DFT results

1. ordered Si0.5Ge0.5SSe [P21, No. 4]: HSE06+D3(BJ) volume per atom 24.3 Å^3/atom
2. MgSi4 [I4/m, No. 87]: r2SCAN meta-GGA volume per atom 15.6 Å^3/atom
3. Au3PtSr6 [P21/c, No. 14]: r2SCAN meta-GGA volume per atom 34.9 Å^3/atom
4. Ti2Te3Se [P-3m1]: r²SCAN+rVV10 volume per atom 26.2 Å^3/atom
5. YPd2P2 [P4/nmm]: r2SCAN meta-GGA volume per atom 17.0 Å^3/atom
6. B20 CoSi [P213]: HSE12s volume per atom 10.2 Å^3/atom
7. VB3 [R-3m]: r2SCAN meta-GGA volume per atom 7.8 Å^3/atom
8. Ge7S5Se2 [R-3m]: DFT (PBEsol) volume per atom 19.7 Å^3/atom
9. WZr [R-3m, No. 166]: r2SCAN meta-GGA volume per atom 19.5 Å^3/atom
10. K2MgH4 [I4/mmm]: r2SCAN meta-GGA volume per atom 15.5 Å^3/atom [experimental value: volume 15.82 Å³/atom (diffraction)]
11. GaAl2N3 [P63mc], +0.5% biaxial strain in the (0001) plane: r2SCAN meta-GGA volume per atom 10.8 Å^3/atom
12. GeScTe [P4/nmm, No. 129]: r2SCAN meta-GGA volume per atom 22.3 Å^3/atom